r2SCAN meta-GGA run on trigonal AgCsF₆Rh in P312 finished: electron effective mass in the ab plane = 31 m₀
r2SCAN+rVV10 run on orthorhombic Bi₂CaSe₄ in Cmcm finished: Vzz at the Ca nucleus = 2.58 ×10²¹ V/m², EFG asymmetry parameter η at the Ca site = 0.47, Ca quadrupolar coupling constant CQ (absolute value) = 2.54 MHz, highest-frequency Ca NQR line = 0.532 MHz, Vzz at the Bi nucleus = -10.3 ×10²¹ V/m², EFG asymmetry parameter η at the Bi site = 0.24
r2SCAN+rVV10 run on triclinic C₁₂H₁₈N₂O₄ in P1̄ finished: avg. Bader vol. (C) = 8.4 Å3, avg. Bader vol. (H) = 5.5 Å3, avg. Bader vol. (O) = 18.2 Å3, avg. Bader vol. (N) = 9.1 Å3
RPBE run on monoclinic B₃Pd₁₆ (110) surface in C2/c finished: specific surface energy = 1.3 J/m^2
r2SCAN+U shifted to the HSE06 gap run on cobaltarthurite (CoFe₂(AsO₄)₂(OH)₂·4H₂O) finished: 589 nm refractive index along an indicatrix axis inclined at 40° to a = 1.80, n (E ∥ b, λ = 589 nm) = 1.81, principal index of refraction at λ = 589 nm with vibration direction 36° from c = 1.82
r2SCAN meta-GGA run on hexagonal IrMnSi in P6̄2m finished: volume scaling exponent of the magnetic moment = 0.38, inverse volume compressibility = 198 GPa
HSE06 hybrid DFT run on Ag4Au4Ge in I4/mmm finished: calculated bandgap energy = 0.0 eV
r2SCAN+SOC run on tetragonal CuFe₂NiPt₄ in P4mm finished: net spin magnetization = 0.94 T
r2SCAN meta-GGA run on trigonal O₆Tl₂W in P321 finished: B0 = 135 GPa
RPA+ on r2SCAN's orbitals run on zinc-blende CdTe, Mo interstitial migration, +1 charge state, unpaired electrons: 5 (remark: this method missed its lab check) finished: 3D migration barrier = 0.25 eV
r2SCAN meta-GGA run on AgGa3Al3 in P-1 finished: g(EF) = 0.34 per eV per atom
r2SCAN+D3(BJ) run on trigonal BiGaSe₂Te in P3m1 finished: mean density of states in a window of roughly ±0.4 eV centred on EF = 0.080 states/eV per atom
DFT (PBEsol) run on K4OCl2 in I4/mmm finished: mass density = 1.997 g cm⁻³, mean nearest-neighbor separation = 2.693 Å, lattice parameter a = 5.069 Å, c-axis length = 15.74 Å, first-shell ⟨d⟩ at the K site = 2.529 Å
r2SCAN meta-GGA run on CdP2 in Pna21 finished: lattice parameter a = 9.935 Å, cell length b = 5.432 Å, c-axis length = 5.201 Å; vs experiment: a = 9.9, b = 5.408, c = 5.171 Å (diffraction, on the paper's own axes)
PBEsol+DMFT run on H-phase AlCTi₂, biaxially strained by +4.5% in the (101̄0) plane finished: max. long-lived d moment (PM state) = 0.070 μ_B, instantaneous d-shell moment (maximum over sites) = 1.553 μ_B, QP mass enhancement = 1.115
HISS run on monoclinic BaO₃Pd in C2/m finished: calculated smallest valence-to-conduction band gap at the same k-point = 4.327 eV
PBEsol+SOC run on Sr2FeAgO6 in R-3 finished: mean density of states in a window of roughly ±0.2 eV centred on EF = 0.381 states/eV per atom, maximum spin magnetic moment on a single atom = 2.429 μ_B, maximum absolute m_orb over all atomic sites = 0.017 μ_B
HISS run on Zr6Ti4AgPd in I4/mmm finished: V/N = 20 A^3/atom
r2SCAN+U run on rhombohedral Hg₂NiO₆Po in R3̄ finished: g(EF) = 0.020 per eV per atom
r2SCAN+rVV10 run on Cs8At3Cl4 in C2/m finished: number of interstitial electrons per formula unit = 0.40
r2SCAN meta-GGA run on orthorhombic Ni₂Sc₂Sn in Immm finished: plasma energy = 3.81 eV, square root of the mean-square Fermi velocity = 3.89 ×10⁵ m/s, interconnect figure of merit ρλ = 15.1 ×10⁻¹⁶ Ω m², smallest principal plasma frequency = 2.20 eV, largest principal plasma frequency = 4.78 eV, ρ × λ (best axis) = 10.1 ×10⁻¹⁶ Ω m²
r2SCAN meta-GGA run on Sr3Pd4In4 in I-43m (remark: metallic, and in good metals electrons carry most of the heat) finished: bulk-to-shear modulus ratio = 3.04, longitudinal wave speed cL = 3.76 km/s, vt = 1.80 km/s, average acoustic velocity = 2.02 km/s, Debye temperature = 204 K, minimum phonon thermal conductivity = 0.47 W m-1 K-1
r2SCAN meta-GGA run on tetragonal As₂Ir₂K in I4/mmm finished: reflectance at a wavelength of 450 nm = 42 %, reflectance at a wavelength of 550 nm = 40 %, reflectance at a wavelength of 633 nm = 36 %, reflectance at a wavelength of 650 nm = 35 %
evGW0@r2SCAN run on monoclinic Cd₂Se₃TeZn₂ in Pm finished: calculated bandgap energy = 1.4 eV